First-principles data

LuGaB<sub>2</sub>O<sub>6</sub> (R-3), nitrogen on the oxygen site, dopant: N, 8.33% / HSE06 / theoretical largest E<sub>g</sub> near the Fermi energy: 3.115 eV / theoretical gap between the highest occupied and lowest unoccupied levels: 3.115 eV / total spin moment per cell: 1 μ_B / highest spin moment of any atom: 0.505 μ_B
CuAu-ordered copper indium sulfide, tellurium on the indium site, 1 in every 8 substituted / HISS / theoretical largest E<sub>g</sub> near the Fermi energy: 1.176 eV / theoretical gap between the highest occupied and lowest unoccupied levels: 1.176 eV / total spin moment per cell: 1 μ_B / highest spin moment of any atom: 0.277 μ_B; vs experiment: undoped CuInS2 (I-42d): band gap 1.5 eV (optical absorption and thermoreflectance)
ordered MgGeP<sub>0.5</sub>As<sub>1.5</sub> (C2), indium on the germanium site, 1 in every 8 substituted / HSE06 / theoretical largest E<sub>g</sub> near the Fermi energy: 1.621 eV / theoretical gap between the highest occupied and lowest unoccupied levels: 0.000 eV
Ba<sub>3</sub>Ti<sub>2</sub>SnO<sub>9</sub> (Cmm2) / SCAN0 / theoretical largest E<sub>g</sub> near the Fermi energy: 5.064 eV / theoretical gap between the highest occupied and lowest unoccupied levels: 5.064 eV
Cd<sub>2</sub>Hg<sub>4</sub>Se<sub>3</sub>Te<sub>3</sub> (Cm) / HSE06 / theoretical largest E<sub>g</sub> near the Fermi energy: 0.282 eV / theoretical gap between the highest occupied and lowest unoccupied levels: 0.282 eV
2H-ScCuO<sub>2</sub>, rhenium on the scandium site, dopant: Re, 12.5% / HSE06 (remark: doubtful) / theoretical largest E<sub>g</sub> near the Fermi energy: 1.460 eV; vs experiment: undoped ScCuO2 (phase not stated): band gap 3.5 eV
Sr<sub>2</sub>CaSbBr<sub>3</sub> (P4/mmm), neutral calcium antisite on the strontium site, supercell size: 28 atoms / HSE06 / theoretical largest E<sub>g</sub> near the Fermi energy: 2.259 eV / theoretical gap between the highest occupied and lowest unoccupied levels: 2.259 eV
Lu<sub>3</sub>BiO<sub>3</sub> (C2/m), antimony on the bismuth site, 1 in every 4 substituted / HSE06 / theoretical largest E<sub>g</sub> near the Fermi energy: 0.663 eV / theoretical gap between the highest occupied and lowest unoccupied levels: 0.663 eV
ytterbium(II) bromide (Pbca) / TASK (remark: 4f levels left out) / theoretical largest E<sub>g</sub> near the Fermi energy: 6.946 eV / theoretical gap between the highest occupied and lowest unoccupied levels: 6.946 eV
niobium oxide arsenate (P4/n) / HISS / theoretical largest E<sub>g</sub> near the Fermi energy: 6.254 eV / theoretical gap between the highest occupied and lowest unoccupied levels: 6.254 eV
In2PSb (P3m1) / PBE0 / theoretical largest E<sub>g</sub> near the Fermi energy: 0.352 eV / theoretical gap between the highest occupied and lowest unoccupied levels: 0.352 eV
Sr<sub>4</sub>GeTeI<sub>2</sub> (P2/m), arsenic on the germanium site, 1 in every 4 substituted / r2SCAN / theoretical largest E<sub>g</sub> near the Fermi energy: 0.465 eV / theoretical gap between the highest occupied and lowest unoccupied levels: 0.000 eV